First-principles data

At the r²SCAN, harmonic, at constant volume level, CaB2C6 (Cmmm) shows a harmonic vibrational heat capacity at 298 K calculated with r2SCAN of 98.1 J/(mol K). At the r²SCAN+rVV10, harmonic, at constant volume level, CdAlSbTe (Pmn21, orthorhombic) shows a harmonic vibrational heat capacity at 298 K calculated with r2SCAN of 94.0 J/(mol K). According to r²SCAN, harmonic, at constant volume, Tm2TeO6 (P42/mnm) has a harmonic vibrational heat capacity at 298 K calculated with r2SCAN of 170.1 J/(mol K). According to r²SCAN, harmonic, at constant volume, Sc4TiN5 (C2/m, monoclinic) has a harmonic vibrational heat capacity at 298 K calculated with r2SCAN of 185 J/(mol K). At the r²SCAN, harmonic, at constant volume level, Na2CdSiO4 (Pc, monoclinic) shows a harmonic vibrational heat capacity at 298 K calculated with r2SCAN of 150.4 J/(mol K). According to r²SCAN, harmonic, at constant volume, Ca16BiSi7O31F (Cm, monoclinic) has a harmonic vibrational heat capacity at 298 K calculated with r2SCAN of 1025 J/(mol K). At the r²SCAN+rVV10, harmonic, at constant volume level, Er3GaTe2 (Immm) shows a harmonic vibrational heat capacity at 298 K calculated with r2SCAN of 145.8 J/(mol K). At the r²SCAN, harmonic, at constant volume level, CaZrV2O8 (I-4m2, tetragonal) shows a harmonic vibrational heat capacity at 298 K calculated with r2SCAN of 220 J/(mol K). According to r²SCAN, harmonic, at constant volume, KMn3 (P63/mmc, hexagonal) has a harmonic vibrational heat capacity at 298 K calculated with r2SCAN of 96.8 J/(mol K). According to r²SCAN, harmonic, at constant volume, LuTaP2 (P63/mmc, hexagonal) has a harmonic vibrational heat capacity at 298 K calculated with r2SCAN of 88.4 J/(mol K). According to r²SCAN, harmonic, at constant volume, Y5Ge2O12 (C2/m) has a harmonic vibrational heat capacity at 298 K calculated with r2SCAN of 372 J/(mol K). At the r²SCAN, harmonic, at constant volume level, LaAlO3 (C2/c, monoclinic) shows a harmonic vibrational heat capacity at 298 K calculated with r2SCAN of 92.0 J/(mol K). Measurements on La2Al2O6 (R-3c) find a heat capacity of 185.29 J/(mol K) (298 K). According to r²SCAN, harmonic, at constant volume, NbNiSi (Pnma, orthorhombic) (element: Ni) has a harmonic vibrational heat capacity at 298 K calculated with r2SCAN of 65.4 J/(mol K). At the r²SCAN+rVV10, harmonic, at constant volume level, BaSiTeO6 (P312, trigonal) shows a harmonic vibrational heat capacity at 298 K calculated with r2SCAN of 154.8 J/(mol K). According to r²SCAN, harmonic, at constant volume, Co4Be2GeSi (P4/mmm, tetragonal) has a harmonic vibrational heat capacity at 298 K calculated with r2SCAN of 166.4 J/(mol K). According to r²SCAN, harmonic, at constant volume, Pd3Sn2P (Cmc21, orthorhombic) has a harmonic vibrational heat capacity at 298 K calculated with r2SCAN of 142.8 J/(mol K). According to r²SCAN, harmonic, at constant volume, La3Ta2N6 (I4/mmm, tetragonal) has a harmonic vibrational heat capacity at 298 K calculated with r2SCAN of 222 J/(mol K). According to r²SCAN, harmonic, at constant volume, CaHfO3 (R-3, rhombohedral) has a harmonic vibrational heat capacity at 298 K calculated with r2SCAN of 98.0 J/(mol K). According to r²SCAN, harmonic, at constant volume, Ni3BeZn2 (P4/mmm) has a harmonic vibrational heat capacity at 298 K calculated with r2SCAN of 132.0 J/(mol K). At the r²SCAN, harmonic, at constant volume level, Sr2PF (Pmmn, orthorhombic) shows a harmonic vibrational heat capacity at 298 K calculated with r2SCAN of 94.0 J/(mol K). At the r²SCAN, harmonic, at constant volume level, SrRh4Si3 (P21/m, monoclinic) shows a harmonic vibrational heat capacity at 298 K calculated with r2SCAN of 180.8 J/(mol K). At the r²SCAN, harmonic, at constant volume level, Ce2AsO2 (P-3m1, trigonal) shows a harmonic vibrational heat capacity at 298 K calculated with r2SCAN of 113.0 J/(mol K). According to r²SCAN, harmonic, at constant volume, AlSiCN (P3m1) has a harmonic vibrational heat capacity at 298 K calculated with r2SCAN of 56.4 J/(mol K). At the r²SCAN+rVV10, harmonic, at constant volume level, CdGa2GeAs4 (I-42m, tetragonal) shows a harmonic vibrational heat capacity at 298 K calculated with r2SCAN of 186.4 J/(mol K). At the r²SCAN, harmonic, at constant volume level, Ti2Ni8IrPtAl4 (P4/mmm, tetragonal) shows a harmonic vibrational heat capacity at 298 K calculated with r2SCAN of 360 J/(mol K). According to r²SCAN, harmonic, at constant volume, NiGa5 (I4/mcm) (element: Ga) has a harmonic vibrational heat capacity at 298 K calculated with r2SCAN of 143.4 J/(mol K). At the r²SCAN, harmonic, at constant volume level, Mg2Tc (P4/nmm, tetragonal) shows a harmonic vibrational heat capacity at 298 K calculated with r2SCAN of 68.4 J/(mol K). At the r²SCAN, harmonic, at constant volume level, orthorhombic perovskite BaZrS3 (element: Ba) shows a harmonic vibrational heat capacity at 298 K calculated with r2SCAN of 115.5 J/(mol K). When BaZrS3 (Pnma) is measured, the heat capacity is 125.6 J/(mol K) (powder, 298.15 K, low-temperature calorimetry). According to r²SCAN, harmonic, at constant volume, MgAuGa (P-62m, hexagonal) has a harmonic vibrational heat capacity at 298 K calculated with r2SCAN of 71.7 J/(mol K). According to r²SCAN+rVV10, harmonic, at constant volume, Al4GeSb2Te (I-42m, tetragonal) has a harmonic vibrational heat capacity at 298 K calculated with r2SCAN of 180.8 J/(mol K). At the r²SCAN+rVV10, harmonic, at constant volume level, HfGaSb (Fdd2, orthorhombic) (element: Sb) shows a harmonic vibrational heat capacity at 298 K calculated with r2SCAN of 72.3 J/(mol K). At the r²SCAN, harmonic, at constant volume level, OsSi2P4 (Pc, monoclinic) shows a harmonic vibrational heat capacity at 298 K calculated with r2SCAN of 139.3 J/(mol K).